tetragonal AgHg2InSe4 (space group I-42m) | HSE06+SOC | average electron effective mass: 0.05 m_e
BeO, N migration by the vacancy mechanism, wurtzite, on O's site, paired with a vacancy of O, charge -1 | RPA+ on HSE06's orbitals (remark: At the highest saddle the closed shell isn't the lowest electronic state; this method missed its lab check) | E_m in the (0 0 1) plane: 5.39 eV
Sr3CdO4 (space group Pm-3m) | r2SCAN meta-GGA | magnetization M: 0.00 μ_B/atom
trigonal Si8Sb6As8Te9 (space group P312) | HSE06 hybrid DFT | calculated band gap: 0.87 eV
α-quartz SiO2 (space group P3_221), As–Ge complex (As(Si)–Ge(Si)) | PBE0 | metastable (0/+) level relative to the valence band maximum: 4.84 eV
hexagonal Na2YF6 (space group P-62m) | r2SCAN meta-GGA | real part of the relative permittivity at 633 nm: 0.97 | ε_2 at 633 nm: 0.16
tetragonal Ba3Zr2O7 (space group I4/mmm), La incorporated on the Ba sublattice (La(Ba)), 4e (0, 0, 0.19) | r²SCAN with HSE06 band edges (remark: further charges may be stable) | number of unpaired electrons in the +1 charge state: 0.00 | number of unpaired electrons in the 0 charge state: 1
tetragonal Zr2N2S (space group I4/mmm) | r²SCAN+SOC | calculated band gap: 1.52 eV [measured: Zr2N2S (P63/mmc): optical gap = 2.9 eV (film, nanostructure, 99 nm, ellipsometry)]